Ti₁₀ON (#2), +1% [001] uniaxial strain by PBEsol -> calculated VBM–CBM gap 0.00 eV
MgCdZn2S4 (Cm) by SevenNet-0+D3(BJ) (machine-learned potential) -> E_form -0.97 eV per atom
PdP2 (C2/c) by r²SCAN -> electron DOS effective mass 0.54 mₑ, effective conduction band density of states (300 K) 9.9e+18 cm⁻³, CB1–CB2 separation 0.76 eV, mh* 0.71 mₑ, hole density-of-states effective mass 2.5 mₑ, hole effective density of states (Nv) at 300 K 9.8e+19 cm⁻³
substitutional N on the Ge/Si site at the NiSi₀.₅Ge₀.₅(101̄)/Si₀.₅Ge₀.₅(111) interface, 0.94×10¹⁴ cm⁻² by r²SCAN (remark: another sort of site lies lower; a nearly equal site gives another shift; an idealized interface; this method failed its lab check) -> energy of segregation to the interface from within Si₀.₅Ge₀.₅ -1.77 eV, energy of segregation to the interface from within NiSi₀.₅Ge₀.₅ -2.67 eV, change in electron barrier height upon doping -0.03 eV
Ru₂Co₃Ag (#123) by HSE06 (remark: doubtful: it relaxed to a cell whose proportions differ from the given one's by over 8%) -> magnetization M 1.64 μ_B/atom
Cu₃NiCr₈Se₁₆ (#160) by r²SCAN -> magnetization M 0.72 μ_B/atom
GaAl₂Sb₃ (#9), evaluated at temperature T = 300 K by r2SCAN+rVV10 -> third-order anharmonic force in classically sampled thermal configurations as a percent of the harmonic force 17, four-phonon share of heat-carrying phonon scattering in per cent 18
Ru₂ZrGa (#225) by r²SCAN -> unscreened plasma energy of the conduction electrons 4.69 eV, ħω of the lowest plasmon 15.78 eV, solar absorptance αs (opaque) 48 %, daylight transmittance of a 10 nm film 20 %, average imaginary part of the interband relative permittivity (800–2500 nm) 15
CaHgBr₂ (#166) by PBEsol -> unit cell dimension a 4.150 angstrom, c-axis length 28.12 angstrom, theoretical density 4.756 g/cc, mean distance to the closest neighbouring atom 3.133 angstrom, smallest interatomic separation 2.869 angstrom
Hf₂FeCu (#225) by r²SCAN -> unscreened plasma energy of the conduction electrons 4.41 eV, ħω of the lowest plasmon 15.64 eV, −Re(ε)/Im(ε) at a wavelength of 633 nm 0.01, solar absorptance αs (opaque) 44 %, daylight transmittance of a 10 nm film 30 %, average imaginary part of the interband relative permittivity (800–2500 nm) 30
TmNiAl (P-62m) by r²SCAN -> bulk modulus 106 GPa
graphite (C) (#194), +2% [11̄00] uniaxial strain by GFN1-xTB (tight binding) -> strain-induced change in total energy 11.12 meV per atom, applied uniaxial stress (σ > 0 for tension) 20.67 GPa
CsK₃Na₂As₂ (#156) by r2SCAN+rVV10 -> effective mass of holes in the a–b plane 3.4 mₑ, c-axis hole effective mass 4.0 mₑ
Rh2(SO4)3 (R-3) by r2SCAN + spin-orbit coupling (remark: The holes are so heavy that they may hop rather than move in bands, which the calculation assumes) -> Seebeck coefficient S of the undoped material at 900 K -505 μV K⁻¹
GdMoO₄F (#14) by r2SCAN+U -> calculated Eg (direct) 4.36 eV
WMo (100) (#129), film 11.1 angstroms in thickness by EAM (force field) -> E_surf 2.37 J/m²
SrSbO2Cl (Cmcm) by HSE06 -> calculated Eg (direct) 4.28 eV, calculated band-gap energy (incl. SOC) 4.19 eV, calculated SOC-corrected minimum direct gap 4.26 eV
Li2SnO3 (Cmmm), +2.4% uniaxial strain along [100] by rigid-ion Morse (force field) -> strain-induced change in total energy 4.814 meV per atom, applied uniaxial stress (σ > 0 for tension) 5.931 GPa
MnRu₄Al₅ (#123) by r²SCAN -> manganese 3d density of states at the Fermi energy per eV per manganese atom 0.49, ruthenium 4d density of states at the Fermi energy per eV per ruthenium atom 1.12, aluminum 3p density of states at the Fermi energy per eV per aluminum atom 0.16
CsPbPO4 (Pnma), at 300 K by r²SCAN -> 50% quantile of the κL-weighted phonon frequency distribution 30 cm^-1, 90% quantile of the κL-weighted phonon frequency distribution 188 cm^-1
Bi₃GaSb₂O₁₁ (#7) by r2SCAN shifted to the HSE06 gap + spin-orbit coupling -> long-wavelength index of refraction 2.25, ε∞ 5.05, n at 589 nm 2.32, long-wavelength birefringence 0.012, birefringence Δn at 589 nm 0.015, V-number 22
amorphous Al57Hf43 oxynitride with 50% N by r2SCAN+rVV10 (remark: a learned potential made the glass) -> k_min(300 K) in the Cahill-Pohl model 1.1 W m-1 K-1, κ_min (Cahill-Pohl, high-T limit) 1.3 W m-1 K-1, longitudinal sound velocity vl 5.94 km s⁻¹, transverse sound velocity vt 3.23 km s⁻¹
Mg3CoO4 (Pm-3m), start: r²SCAN by spin-polarised G0W0@r2SCAN -> energy of the lowest unoccupied d state above the CBM (G0W0 from r2SCAN) 0.00 eV
D019 MoCo₃ by r²SCAN -> V/N 11.3 Å³/atom; vs experiment: volume = 11.69 Å³/atom (diffraction)
Cs₂RbAsF₆ (#225), +1.6% [110] uniaxial strain by WC -> lowest optical-branch frequency at the BZ center (negative for an imaginary mode) -63.91 cm^-1
Nb10Co2Pt3 (Pnnm) by r²SCAN -> V/N 16.4 Å³/atom
Ag₂Te₂S (310) (#12) by r2SCAN+rVV10 -> workfunction 5.04 eV
Sc₂RuZn₃ (#194), Ru-99 Mossbauer data by r²SCAN -> Ru isomer shift δ (vs. Ru metal) -0.16 mm/s, Ru quadrupole interaction eQV_zz -0.41 mm/s, main component Vzz of the EFG tensor at Ru -5.33 ×10²¹ V/m², Ru quadrupolar asymmetry parameter ηQ 0.00
CsHgCrBr₆ (#149) by HSE06 -> calculated VBM–CBM gap 3.03 eV
SrSF (#12) by r²SCAN -> hull distance 14 meV per atom, atomisation energy per atom 4.80 eV per atom, theoretical density 3.92 g/cc
Ta₆MnFe₅ (#71) by r²SCAN -> mean atoms-in-molecules (AIM) basin volume for Ta 14.6 Å³, mean atoms-in-molecules (AIM) basin volume for Mn 14.0 Å³, mean atoms-in-molecules (AIM) basin volume for Fe 14.0 Å³
WGe₂ (#139) by r²SCAN -> theoretical density 12.10 g/cc, energy relative to competing phases 129 meV per atom, atomisation energy per atom 5.11 eV per atom, N(EF) 0.20 per eV per atom; vs experiment: density = 12.1 g/cm³ (MoSi2 type, X-ray density, Ge-rich limit of homogeneity range, X-ray powder diffraction)